Calculated properties

DFT-HSE06 gives Al₃LuC₃ (space group P6₃/mmc) a calculated electronic band gap of 0.70 eV.

DFT-HSE06 predicts that Ga₂Bi₂Te₅ (space group P3̄m1) has a calculated electronic band gap of 0.77 eV.

DFT-r2SCAN predicts that hexagonal tungsten monocarbide (+3% biaxial (0001) strain at constant perpendicular cell length) has a calculated electronic band gap of 0.00 eV. Experiment gives unstrained WC (P-6m2) a band gap of 0 eV (a metal, no gap).

GW (G0W0@PBE) gives zinc-blende ZnSe (space group F-43m) (+1% biaxial strain in the (001) plane) a calculated electronic band gap of 2.27 eV. As measured, unstrained ZnSe (F-43m) has a band gap of 2.58 eV (298 K, direct).

DFT-HSE06 predicts that MnF₄ (manganese(IV) fluoride) (space group P1̄) has a calculated electronic band gap of 3.05 eV.

DFT-HSE06 gives PbClF (lead fluorochloride) (space group P4₂/mmc) a calculated electronic band gap of 4.08 eV. As measured, PbClF (P4/nmm) has a band gap of 5.2 eV (single crystal, reflection spectroscopy).

DFT-PBEsol predicts that GaZn₃La (space group I4mm) has a calculated electronic band gap of 0.00 eV.

DFT-HSE06 predicts that Al₂PdS₄ (space group I4/m) has a calculated electronic band gap of 2.93 eV.

DD-RSH-CAM with spin-orbit coupling predicts that RbCsS (space group P4/nmm) has a calculated electronic band gap of 4.32 eV.

HSE06@PBE gives BN (space group P-6m2) (-2% biaxial strain in the (0001) plane) a calculated electronic band gap of 5.79 eV. In the lab, unstrained BN (P-6m2) shows an optical gap of 6.04 eV (deep-UV cryogenic micro-photoluminescence of the exciton).

DFT-HSE06 predicts that RaBaHf2O6 (space group P63/mmc) has a calculated electronic band gap of 4.81 eV.

DFT-r2SCAN predicts that InZnCdCu₃ (space group R3m) has a calculated electronic band gap of 0.00 eV.

DFT-HSE06 predicts that Ti₂DyNaO₆ (space group Pmn2₁) (remark: 4f levels left out) has a calculated electronic band gap of 4.06 eV.

DFT-HSE06 predicts that SnPtHf (space group F4̄3m) has a calculated electronic band gap of 1.22 eV.

DFT-r2SCAN gives CdCaLi₂ (space group Fm3̄m) a calculated electronic band gap of 0.00 eV.

DFT-PBEsol predicts that Fe3NiB2 (space group Fmm2) (+2.25% shear strain between [001] and [100]) has a calculated electronic band gap of 0.00 eV.

DD-RSH-CAM with spin-orbit coupling gives GaCd₂AgS₄ (space group Pmn2₁) a calculated electronic band gap of 2.81 eV. In experiments on it, the band gap is 2.28 eV (single crystal, 297 K, optical absorption edge).

HSE06@PBE gives Na₃F₂Cl (space group C2/c) a calculated electronic band gap of 6.44 eV.

DFT-r2SCAN predicts that InPb (space group R-3m) has a calculated electronic band gap of 0.00 eV. Measurements on InPb (phase not stated) find a band gap of 0 eV (a metal, no gap).

DFT-r2SCAN gives KLaS2 (space group R-3m) a calculated electronic band gap of 3.00 eV. Measurements on KLaS2 (R-3m) find a band gap of 3.82 eV (doped, band edge in photoluminescence excitation).

DFT-r2SCAN gives MgCa₃Li₈F₁₆ (space group Pmm2) a calculated electronic band gap of 6.99 eV.

revPBE gives Cd3InAlO6 (space group R3m) (on the lattice of Zn3InAlO6) a calculated electronic band gap of 0.52 eV.

HSEsol gives Na₃As (trisodium arsenide) (space group Fm3̄m) a calculated electronic band gap of 0.89 eV.

DFT-PBEsol predicts that 2H-carborundum ((0001) in-plane biaxial strain of +3%) has a calculated electronic band gap of 2.20 eV. As measured, unstrained SiC (2H, P63mc) has a band gap of 3.3 eV (indirect).

DFT-r2SCAN predicts that ZrS (zirconium monosulfide) (space group P6̄m2) (in the TiS lattice) has a calculated electronic band gap of 0.00 eV. In the lab, unstrained ZrS (NaCl type, Fm-3m) shows a band gap of 0 eV (a metal, no gap).

GW (G0W0@PBEsol) gives Cu2O (space group Pn-3m) a calculated electronic band gap of 1.33 eV. Experiment gives it a band gap of 2.2 eV (0 K).

DFT-HSE06 predicts that Cu₃KS₂ (space group P6̄m2) has a calculated electronic band gap of 1.33 eV. In experiments on Cu3KS2 (C2/m), the band gap is 1.46 eV (powder, UV-vis absorption).

GW (G0W0@PBEsol) predicts that KBiS₂ (potassium bismuth disulfide) (space group R3̄m) has a calculated electronic band gap of 2.21 eV. Measurements on it find a band gap of 1.55 eV (powder, diffuse reflectance).

DFT-r2SCAN gives InCdLiS₂ (space group R3m) a calculated electronic band gap of 1.76 eV.

DFT-HSE06 predicts that Pt₃KCsSe₄ (space group Fdd2) has a calculated electronic band gap of 2.20 eV.

HSE06+D3 predicts that FeOCl-type hafnium chloronitride has a calculated electronic band gap of 3.29 eV. In the lab, HfNCl (β, R-3m) shows a band gap of 3.5 eV (indirect, approximate).

DFT-r2SCAN gives HfSiO4 (space group I41/amd) a calculated electronic band gap of 6.02 eV. As measured, HfSiO4 (amorphous) has a band gap of 6.0 eV.